{"formula": "orthorhombic GdNi", "sg": "Cmcm", "xc": "r2SCAN", "width of hyperbolic range [eV]": 0.00, "mean interband ε2 from 800 to 2500 nm": 30}
{"formula": "orthorhombic Mg₂TiO₄ (magnesium orthotitanate)", "sg": "Pbam", "experiment": "Mg2TiO4 (Fd-3m): density 3.52 g/cm³ (single crystal, synthetic octahedral crystals, specific gravity); Mg2TiO4 (cubic inverse spinel, Fd-3m): bulk modulus 152 GPa (ultrasonic measurements)", "xc": "r2SCAN", "shear modulus [GPa]": 104, "Young's modulus [GPa]": 257, "Poisson ratio": 0.23, "density [g/cm³]": 3.74, "hydrostatic bulk modulus [GPa]": 159, "universal anisotropy index": 0.53}
{"formula": "tetragonal HfTe₄", "sg": "P4/mcc", "xc": "HSE06", "calculated band gap with spin-orbit coupling [eV]": 0.00}
{"formula": "Sc2Te", "sg": "P63mc", "xc": "PBEsol", "lowest optical phonon at the zone centre (negative if imaginary) [cm⁻¹]": 55.06}
{"formula": "Janus SSeSn", "sg": "P3m1", "case": "terbium substitutional on tin, in the growth that favours it most", "xc": "r2SCAN+rVV10 with HSE06 band edges", "remark": "further charges may be stable", "formation energy with Fermi level in mid gap [eV]": 1.37}
{"formula": "monoclinic Mn₇O₁₂Pr", "sg": "C2/m", "xc": "HSE06", "remark": "4f moments left out", "sizes of the largest moments within atomic spheres (Mn) [μB]": 3.49}
{"formula": "tetragonal CO₂ (carbon dioxide)", "sg": "P4₂/mnm", "experiment": "CO2 (Pa-3): Poisson's ratio 0.26 (80 K)", "xc": "rev-vdW-DF2", "elastic constant C33 [GPa]": 12.97, "elastic constant C44 [GPa]": 8.02, "Poisson's ratio (Hill average)": 0.305}
{"formula": "hexagonal Ag₄NiSn₄(11-22)", "sg": "P-6m2", "case": "no spin", "xc": "r2SCAN", "remark": "perhaps lowered by a distortion", "surface energy [J/m²]": 0.7}
{"formula": "NbNiTe5", "sg": "P21/m", "case": "Zn substituting for Ni, 1 in 4", "xc": "PBEsol", "remark": "doubtful: it includes the strain energy of another functional's geometry", "substitution energy [eV]": 0.4}
{"formula": "hexagonal B₂Ir₃U(10-10)", "sg": "P6/mmm", "xc": "r2SCAN", "surface energy [J/m²]": 2.1}
{"formula": "monoclinic C₁₃H₁₅ClN₂O", "sg": "P2₁", "xc": "r2SCAN+rVV10", "mean Bader basin volume (C) [Å³]": 9.3, "mean Bader basin volume (H) [Å³]": 6.0, "mean Bader basin volume (O) [Å³]": 15.5, "mean Bader basin volume (N) [Å³]": 13.0, "mean Bader basin volume (Cl) [Å³]": 29.0}
{"formula": "RbAlSe2", "sg": "Fddd", "case": "at 300 K", "xc": "r2SCAN+rVV10", "frequency below which heat is carried in 100 nm grains (50%) [cm-1]": 107, "frequency below which heat is carried in 100 nm grains (90%) [cm-1]": 396}
{"formula": "monoclinic AsBa₆Bi₂Sb", "sg": "P2₁/c", "case": "121Sb nuclear gamma resonance (NGR) spectrum", "xc": "r2SCAN+rVV10", "isomer shift against InSb (Sb) [mm/s]": 0.99, "quadrupole coupling (Sb) [mm/s]": -3.35, "field gradient Vzz (Sb) [×10²¹ V/m²]": 7.64, "field gradient's asymmetry (Sb)": 0.37}
{"formula": "orthorhombic InTa₇", "sg": "Cmmm", "xc": "r2SCAN", "reflectance (450 nm) [%]": 51, "reflectance (550 nm) [%]": 55, "reflectance (633 nm) [%]": 58, "reflectance (650 nm) [%]": 59}
{"formula": "tetragonal Hg₄MgSTe₄", "sg": "I-4m2", "case": "-1.5% biaxial strain in the (001) plane", "xc": "PBEsol", "energy relative to the unstrained cell [meV/atom]": 1.820, "mean in-plane stress, positive in tension [GPa]": -0.608}
{"formula": "tetragonal Cu₂Si₂U(100)", "sg": "I4/mmm", "case": "7.8 Å film", "xc": "LDA", "remark": "doubtful: it includes the strain energy of another functional's geometry", "surface energy [J/m²]": 2.2}